Calculated properties

Formula; Symmetry; System; experiment; Functional; Remark; Result
TlBS2; R-3m; -; -; HSE06; -; "calculated least direct gap 2.64 eV; calculated band gap with spin-orbit coupling 2.40 eV; calculated least direct gap with spin-orbit coupling 2.51 eV"
gadolinium pyrogermanate; P41212, no. 92; -; -; r2SCAN; -; mean electron effective mass 0.49 electron masses
BaPdS2O8; C2/m, no. 12; -; -; r2SCAN; -; bulk modulus 32 GPa
Sr3GeAs4; Pnma, no. 62; -; -; HSE06; -; calculated band gap 1.19 eV
Zn6Cu2Ag2LuLa; Imm2, no. 44; +1.6% (010) biaxial strain; -; SevenNet-l3i5 (machine-learned potential); -; "energy relative to the unstrained cell 3.069 meV/atom; mean in-plane stress, positive in tension 1.664 GPa"
chalcopyrite silver indium telluride(110) surface; -; terminated by AgInTe2 over AgInTe2; -; r2SCAN+rVV10; -; surface energy 0.39 J/m²
AuScSi; Pnma, no. 62; -; -; r2SCAN; -; states at the Fermi level 0.18 per eV per atom
Sn2Ni2NbSc; R3m, no. 160; -; -; r2SCAN+rVV10; -; net magnetic moment 0.00 μB per atom
BaSn2S4; Pnma; -; -; r2SCAN+rVV10; -; "energy above hull 102 meV/atom; cohesive energy 4.09 eV/atom; density 3.80 g/cm³; formation energy with spin-orbit coupling -1.022 eV/atom"
SnPd9Zr2; P4/mmm, no. 123; -; -; r2SCAN; -; "field gradient Vzz (Zr) 0.24 ×10²¹ V/m²; field gradient's asymmetry (Zr) 0.00; quadrupole coupling size (Zr) 1.01 MHz; highest NQR line (Zr) 0.303 MHz; field gradient Vzz (Sn) 1.40 ×10²¹ V/m²; field gradient's asymmetry (Sn) 0.00"
Al3Ga2InSb6; P3m1, no. 156; -; -; r2SCAN; -; lowest optical phonon at the zone centre (negative if imaginary) 29.42 cm⁻¹
Ru2Tm3Ge3; Cmcm, no. 63; -; -; r2SCAN; -; states at the Fermi level 0.35 per eV per atom
LiMnBO3; P-6; at 300 K; -; r2SCAN+U; -; "lattice thermal conductivity (a) 6.3 W/(m K); lattice thermal conductivity (b) 6.3 W/(m K); lattice thermal conductivity (c) 17 W/(m K)"
GaCuMg4; I422, no. 97; -1.5% (100) biaxial strain; -; r2SCAN; doubtful; energy relative to the unstrained cell 1.642 meV/atom
AuSrBaSi3; Fmmm, no. 69; -; -; r2SCAN; -; "unscreened plasma energy of free electrons 1.62 eV; least unscreened plasma energy over polarisations 1.25 eV; lowest plasmon 11.92 eV; sunlight absorbed by an opaque piece 59 %; daylight through a 10 nm film 29 %; width of hyperbolic range 0.00 eV"
Al2GaInN4; C2/m, no. 12; external pressure of 8 GPa; -; MACE-MPA-0 (machine-learned potential); -; lowest optical phonon at the zone centre (negative if imaginary) 120.8 cm⁻¹
MnNi5Se8; F-43m, no. 216; -; -; r2SCAN; metallic, and in good metals electrons carry most of the heat; "bulk over shear modulus 2.86; longitudinal sound speed 4.26 km/s; transverse sound speed 2.08 km/s; mean sound speed 2.34 km/s; Debye temperature 263 K; minimum lattice thermal conductivity 0.67 W/(m K)"
film of P-3m1 PtSe2(0001) on P63/mmc Be(0001); -; -; -; r2SCAN+rVV10; -; "work of separation 0.452 J/m²; shortest distance across 2.31 Å; contact potential -0.485 eV"
calcium scandate; Cmcm, no. 63; -; CaSc2O4 (Pnma): density = 3.89 g/cm³; r2SCAN; -; "shear modulus 89.9 GPa; Young's modulus 228 GPa; Poisson ratio 0.27; density 3.89 g/cm³; hydrostatic bulk modulus 161 GPa; universal anisotropy index 0.42"
C8H10F3N3O3; P-1, no. 2; -; -; r2SCAN+rVV10; -; "energy above hull 228 meV/atom; cohesive energy 4.69 eV/atom; density 1.65 g/cm³"
NiLaO6At; P312, no. 149; neutral F interstitial (F_i), calculated in a cell of 27 atoms; -; r2SCAN+rVV10; -; "net spin moment of the cell 1 μB; largest spin moment on one atom 0.141 μB"
SnGa3In3; R-3, no. 148; tin-119 Mössbauer spectra; -; r2SCAN; -; "isomer shift against CaSnO3 or SnO2 (Sn) 2.54 mm/s; quadrupole splitting (Sn) 0.06 mm/s"
kesterite SnCu2BeS4; -; -; -; HSE06; -; calculated band gap 1.87 eV
germanium dioxide; I-4, no. 82; -; GeO2 (rutile, P42/mnm): band gap = 4.68 eV (10 K, optical absorption); DD-PBE0; -; calculated band gap 7.91 eV